First-principles data

When thallium nickel iridium oxide (Tl2NiIrO6) (C2/m) is calculated with r²SCAN+U, the ΔE_hull is 83 meV atom⁻¹, the electronic density of states at the Fermi level N(EF) is 0.10 per eV per atom, the bare Sommerfeld coefficient is 2.4 mJ/(mol K²), the crystallographic density Dx is 10.61 g/cm3 and the E_form (SOC) is -0.932 eV/atom.

When intermetallic Mg5RhAg4 (P4/mmm) is calculated with r²SCAN, the ΔE_hull is 4 meV atom⁻¹, the cohesion energy is 2.82 eV/atom, the electronic density of states at the Fermi level N(EF) is 0.30 per eV per atom, the bare Sommerfeld coefficient is 7.2 mJ/(mol K²) and the crystallographic density Dx is 6.29 g/cm3.

We ran r²SCAN on Ag3MnS4 (I-42m) and found that its ΔE_hull is 103 meV atom⁻¹, its cohesion energy is 3.22 eV/atom, its electronic density of states at the Fermi level N(EF) is 0.32 per eV per atom, its bare Sommerfeld coefficient is 6.00 mJ/(mol K²) and its crystallographic density Dx is 4.86 g/cm3.

We ran r²SCAN on intermetallic Mg2Pt2Ga3 (C2/m) and found that its ΔE_hull is 5 meV atom⁻¹, its cohesion energy is 4.02 eV/atom, its electronic density of states at the Fermi level N(EF) is 0.25 per eV per atom, its bare Sommerfeld coefficient is 4.13 mJ/(mol K²), its crystallographic density Dx is 9.01 g/cm3 and its E_form (SOC) is -0.680 eV/atom.

When scandium tin selenide (ScSnSe3) (Cmc21) is calculated with r²SCAN+rVV10, the ΔE_hull is 76 meV atom⁻¹, the cohesion energy is 4.30 eV/atom, the electronic density of states at the Fermi level N(EF) is 0.18 per eV per atom, the bare Sommerfeld coefficient is 2.15 mJ/(mol K²), the crystallographic density Dx is 5.15 g/cm3 and the E_form (SOC) is -1.137 eV/atom.

When BaNi5Ga3 (Cmcm) is calculated with r²SCAN, the ΔE_hull is 64 meV atom⁻¹, the cohesion energy is 4.05 eV/atom, the electronic density of states at the Fermi level N(EF) is 0.44 per eV per atom, the bare Sommerfeld coefficient is 9.27 mJ/(mol K²) and the crystallographic density Dx is 7.51 g/cm3.

We ran r²SCAN on EuSb2O6 (P-31m) and found that its ΔE_hull is 0.0 meV atom⁻¹, its cohesion energy is 4.76 eV/atom, its electronic density of states at the Fermi level N(EF) is 0.36 per eV per atom, its bare Sommerfeld coefficient is 7.56 mJ/(mol K²), its crystallographic density Dx is 6.30 g/cm3 and its E_form (SOC) is -2.048 eV/atom.

We ran r²SCAN on intermetallic VPt3 (Pmmn) and found that its ΔE_hull is 23 meV atom⁻¹, its cohesion energy is 5.93 eV/atom, its electronic density of states at the Fermi level N(EF) is 0.80 per eV per atom, its bare Sommerfeld coefficient is 7.56 mJ/(mol K²), its crystallographic density Dx is 17.99 g/cm3 and its E_form (SOC) is -0.488 eV/atom. As measured, VPt3 (I4/mmm) has a formation enthalpy of -110 kJ/mol, or -0.284 eV/atom (direct synthesis calorimetry at 1473 K).

When intermetallic LaRuIn2 (Cmcm) is calculated with r²SCAN, the ΔE_hull is 0.0 meV atom⁻¹, the cohesion energy is 4.28 eV/atom, the electronic density of states at the Fermi level N(EF) is 0.40 per eV per atom, the bare Sommerfeld coefficient is 3.80 mJ/(mol K²) and the crystallographic density Dx is 8.39 g/cm3.

When titanium rhodium carbide (Ti3RhC) (Imma) is calculated with r²SCAN, the ΔE_hull is 68 meV atom⁻¹, the cohesion energy is 6.17 eV/atom, the electronic density of states at the Fermi level N(EF) is 0.67 per eV per atom, the bare Sommerfeld coefficient is 7.90 mJ/(mol K²) and the crystallographic density Dx is 6.12 g/cm3.

We ran r²SCAN on intermetallic LaYPd4Sn2 (R-3m) and found that its ΔE_hull is 43 meV atom⁻¹, its cohesion energy is 4.74 eV/atom, its electronic density of states at the Fermi level N(EF) is 0.55 per eV per atom, its bare Sommerfeld coefficient is 10.40 mJ/(mol K²), its crystallographic density Dx is 8.81 g/cm3 and its E_form (SOC) is -0.859 eV/atom.

When intermetallic Y2MgIn2 (P4/mbm) is calculated with r²SCAN, the ΔE_hull is 33 meV atom⁻¹, the cohesion energy is 3.48 eV/atom, the electronic density of states at the Fermi level N(EF) is 0.63 per eV per atom, the bare Sommerfeld coefficient is 7.45 mJ/(mol K²) and the crystallographic density Dx is 5.33 g/cm3.